Calculated properties

When Cl2Hg3Se2 (space group I213, No. 199) is calculated with GGA-PBE, the mean atomic volume is 29 Å³ per atom. As measured, it has a volume of 26.56 Å³/atom (diffraction).

When Mn2O3 (space group R-3) (double counting: following, kelvin: 600) is calculated with PBEsol+DMFT at 600 K, the share of the density of states projected onto magnetic ions at the poorer gap edge in dynamical mean-field theory (0 if there is no gap or a wide band sets it) is 46 %.

When SnGe5Se6 (space group Pm) (+0.5% biaxial strain in the (001) plane) is calculated with PET-OMat-S (machine-learned potential), the mean atomic volume is 25 Å³ per atom.

We ran MEAM (force field) on Fe2MnNi9 (space group P4/mmm, No. 123) (-1% (001) biaxial strain) and found that its mean atomic volume is 11 Å³ per atom.